Calculated properties

| formula | space group | system | functional | Sommerfeld parameter γ [mJ/(mol K²)] | measured |
|---|---|---|---|---|---|
| Ba2Co3IrCu2 | Pm | - | PBEsol+DMFT | 124.88 | - |
| tetragonal Cr2B | - | at 3 GPa | PBEsol+DMFT | 7.971 | Cr2B (Fddd): Sommerfeld coefficient = 11.1 mJ/(mol K²) (from 2 to 10 K, from the heat capacity, on a polycrystal) |
| orthorhombic TaVGa2 | #38 | - | PBEsol+DMFT | 3.732 | - |
| hexagonal MoCo5(10-10) surface | #189 | 7.5 Å film | PBEsol+DMFT | 103.98 | - |
| cubic Ni7Sn | #225 | at 1.5 GPa | PBEsol+DMFT | 78.768 | - |
| A15 V3Ir | Pm-3n | - | PBEsol+DMFT | 7.596 | - |
| L12 PtNi3 | - | - | PBEsol+DMFT | 38.864 | - |
| cubic Nb6TeS | #200 | - | PBEsol+DMFT | 14.400 | - |
| CaRh2Ge2 | I4/mmm | (100) surface, 4.1 Å film | PBEsol+DMFT | 8.110 | - |
| tetragonal CaCoNiGe2(100) surface | #119 | 5.9 Å film | PBEsol+DMFT | 18.510 | - |
| orthorhombic Ti2WMoS2Se6 | #25 | - | PBEsol+DMFT | 15.80 | - |
| NiVO4 | P2/c | -0.75% uniaxial strain along [010] | PBEsol+DMFT | 30.900 | - |
| trigonal VSnS3Se | #156 | on the lattice of VPtS3Se | PBEsol+DMFT | 29.208 | - |
| cubic ScZnNiIn | #216 | - | PBEsol+DMFT | 5.216 | - |
| tetragonal CoPt3 | #123 | - | PBEsol+DMFT | 52.96 | - |
| tetragonal NbHfCN | #119 | - | PBEsol+DMFT | 2.736 | - |